{"formula": "tetragonal ZnMnO₂", "sg": "No. 122", "xc": "DFT-r2SCAN", "Néel temperature T_N [K]": 351, "molecular-field ordering temperature [K]": 564, "Weiss temperature θ_W [K]": -565, "magnon band width [meV]": 62, "maximum magnon velocity [km s⁻¹]": 22, "smallest spin wave velocity [km s⁻¹]": 14}
{"formula": "corundum-type V₂O₃", "measured": "a = 4.933, c = 13.94 Å (α-Al2O3 type)", "xc": "DFT-PBEsol", "length of lattice vector a [Å]": 4.777, "unit-cell parameter c [Å]": 14.230}
{"formula": "monoclinic Cu₂GaAlSe₂S₂(11-1) slab", "sg": "No. 5", "case": "S-terminated, with Ga beneath, from the bulk band edges", "xc": "DFT-r2SCAN", "surface IP [eV]": 5.43}
{"formula": "monoclinic CsInSe₂", "sg": "No. 15", "xc": "PET-OMat-S+D3(BJ) (machine-learned potential)", "E_f [eV atom⁻¹]": -0.91}
{"formula": "triclinic C₁₄H₁₀ClNO₆", "sg": "No. 2", "xc": "r²SCAN+rVV10", "minimum H–O interatomic distance [Å]": 0.99, "minimum H–N interatomic distance [Å]": 1.02, "minimum C–H interatomic distance [Å]": 1.08, "minimum C–O interatomic distance [Å]": 1.22, "closest C–C contact distance [Å]": 1.37, "minimum C–Cl interatomic distance [Å]": 1.74}
{"formula": "hexagonal Li₂Sr₂PAs", "sg": "No. 187", "xc": "PET-OMat-S (machine-learned potential)", "Hill shear modulus [GPa]": 33.77, "VRH-averaged elastic modulus E [GPa]": 79.54, "elastic constant C11 [GPa]": 94.57, "elastic constant C12 [GPa]": 18.57, "elastic constant C13 [GPa]": 21.46, "elastic constant C33 [GPa]": 63.36}
{"formula": "Tl2AgVCl6", "sg": "C2/m", "xc": "r²SCAN+U+rVV10", "Weiss temperature θ_W [K]": -4.6}
{"formula": "hexagonal BaPtZn", "sg": "No. 187", "xc": "DFT-r2SCAN", "bulk modulus [GPa]": 59}
{"formula": "CrN2", "sg": "P-6m2", "case": "electrons", "xc": "HSE06+SOC", "Seebeck coefficient α for a doping density of 1e+18/cm³ at 600 K [uV/K]": -317, "Seebeck coefficient α for a doping density of 1e+19/cm³ at 600 K [uV/K]": -401, "Seebeck coefficient α for a doping density of 1e+20/cm³ at 600 K [uV/K]": -218, "Seebeck coefficient α for a doping density of 1e+21/cm³ at 600 K [uV/K]": -84}
{"formula": "N-phase NaNbO₃", "measured": "NaNbO3 (Pmc21): quadrupole coupling = 2.1 MHz (for Na, for ²³Na, the larger of two sites, by nuclear magnetic resonance, on a sample made by solid-state synthesis), field gradient asymmetry = 0.7 (for Nb, give or take 0.1, by nuclear magnetic resonance)", "xc": "DFT-r2SCAN", "electric field gradient V_zz at Na [×10²¹ V/m²]": 0.64, "η of the EFG at Na": 0.00, "size of the Na NMR quadrupolar coupling C_Q [MHz]": 1.62, "highest Na NQR frequency [MHz]": 0.811, "electric field gradient V_zz at Nb [×10²¹ V/m²]": 3.04, "η of the EFG at Nb": 0.00}
{"formula": "triclinic AsTeS₂", "sg": "No. 1", "xc": "an optimally tuned hybrid with spin-orbit coupling", "theoretical energy band gap [eV]": 2.58}
{"formula": "orthorhombic Zr₃CuO", "sg": "No. 63", "xc": "r²SCAN with the coupling to phonons", "Sommerfeld coefficient γ (r2SCAN, SOC-corrected where applicable) [mJ/(mol K²)]": 15.02}